crystal, space group, case, expt., functional, remark, result
orthorhombic Cl5CuK2Mg, Cmc21, -, -, r²SCAN+rVV10, -, "a-axis hole mass mh,a 1.7 m₀; hole effective mass along the c axis 9.1 m₀"
amorphous Al50B45Zr5 oxide, -, -, -, r²SCAN+rVV10, a learned potential made the glass, "glass-limit thermal conductivity at 300 K from Cahill's formula 1.3 W/m·K; κ_min (Cahill-Pohl, high-T limit) 1.5 W/m·K; P-wave velocity VP 6.59 km/s; transverse sound speed cT 3.63 km/s"
orthorhombic AsCuS2, Pnma, 300 K, -, r²SCAN+rVV10, -, lattice thermal conductivity along the a axis 3.4 W/m·K; lattice thermal conductivity along the b axis 3.8 W/m·K; κ_lat (c axis) 1.7 W/m·K
Sr4Ce3NpN8, R-3m, -, -, DFT (r2SCAN), -, Np spin moment magnitude (with SOC) 2.40 μ_B; net μ_spin (SOC) 2.82 μB per formula unit
orthorhombic GdO3Sc, Pnma, -, volume = 12.47 Å³/atom (diffraction), DFT (PBEsol), -, volume per atom 12.3 Å³ per atom
tetragonal CuMn2NNi, P4/mmm, -, -, DFT (r2SCAN), -, density of states at the Fermi level 0.35 per eV per atom
I41md NbAs(001) on Pm-3m VRh3(100), -, -, -, r²SCAN+rVV10, -, shortest interatomic distance across the interface 2.31 Å; ΔΦ (NbAs relative to VRh3) -0.73 eV
spinel CdIn2Se4, -, "temperature: 600, bands: hse06, carriers: holes, doping: 19", -, "strained cells' levels (r²SCAN, without spin-orbit coupling)", -, hole deformation potential Ξh 1.0 eV